Calculations on zircon-type LuPO4 (I41/amd) with r²SCAN0 yield an aggregate shear modulus of 78.1 GPa, a polycrystalline elastic modulus E of 203 GPa, an aggregate Poisson's ratio of 0.299, an elastic stiffness coefficient c<sub>11</sub> of 316 GPa, an elastic stiffness coefficient c<sub>12</sub> of 33.6 GPa and an elastic stiffness coefficient c<sub>13</sub> of 110 GPa. In the lab, it shows a shear modulus of 73.3 GPa (Hill average of elastic constants measured by Brillouin scattering), a Young's modulus of 192.1 GPa (Hill average of elastic constants measured by Brillouin scattering), a Poisson's ratio of 0.31 (Hill average of elastic constants measured by Brillouin scattering), a C11 of 320 GPa (Brillouin scattering), a C12 of 36 GPa (Brillouin scattering) and a C13 of 115 GPa (Brillouin scattering). Calculations on WSrLiF<sub>8</sub> (I-4, #82) with r²SCAN+U yield an avg. Bader charge (Li) of 0.92 e, an avg. Bader charge (Sr) of 1.75 e, an avg. Bader charge (W) of 3.20 e and an avg. Bader charge (F) of -0.73 e. Calculations on SnIn<sub>6</sub>Zn (C2/m, #12) with r2SCAN yield an ε<sub>2</sub>^inter(0.5 eV) of 182, an ε<sub>2</sub>^inter(0.75 eV) of 73, an ε<sub>2</sub>^inter(1 eV) of 45, an ε<sub>2</sub>^inter(1.25 eV) of 44, an ε<sub>2</sub>^inter(1.5 eV) of 43 and an ε<sub>2</sub>^inter(2 eV) of 18. Calculations on CuAgBaF<sub>6</sub> (P312, #149) with r2SCAN (remark: has imaginary modes) yield a most negative phonon frequency of -39 1/cm, an upper limit of the phonon spectrum of 489 1/cm and a highest Γ-point LO phonon wavenumber of 489 1/cm.